Calculated properties

At the PET-OMat, anharmonic (SCPH), at 300 K, on a structure that the potential relaxed and DFT didn't level, MnO [Fm-3m, #225] (temperature: 300) shows a volume at 300 K from SCPH with a machine-learned potential of 11.67 Å³/atom and a lattice vibrational entropy at T = 300 K (SCPH, ML force field) of 46.0 J/(mol K). Experimentally, MnO (P63mc) has a volume of 13.26 Å³/atom (diffraction). Experimentally, MnO (manganosite, Fm-3m) has a standard entropy of 59.7 J/(mol K) (298 K).

At the PET-OMat, anharmonic (SCPH), at 300 K, on a structure that the potential relaxed and DFT didn't level, BiSn4PTe4 [I4, #79] (temperature: 300) shows a volume at 300 K from SCPH with a machine-learned potential of 32.19 Å³/atom and a lattice vibrational entropy at T = 300 K (SCPH, ML force field) of 503 J/(mol K).

At the PET-MAD, anharmonic (SCPH), at 300 K, on a structure that the potential relaxed and DFT didn't level, AgInS2 [R-3m, #166] (temperature: 300) shows a volume at 300 K from SCPH with a machine-learned potential of 20.30 Å³/atom and a lattice vibrational entropy at T = 300 K (SCPH, ML force field) of 151.6 J/(mol K). As measured, it has a volume of 19.76 Å³/atom (diffraction).

At the PET-OMat, anharmonic (SCPH), at 300 K, on a structure that the potential relaxed and DFT didn't level, Ti4TaAl3 [P4/mmm, #123] (temperature: 300) shows a volume at 300 K from SCPH with a machine-learned potential of 16.76 Å³/atom and a lattice vibrational entropy at T = 300 K (SCPH, ML force field) of 220.8 J/(mol K).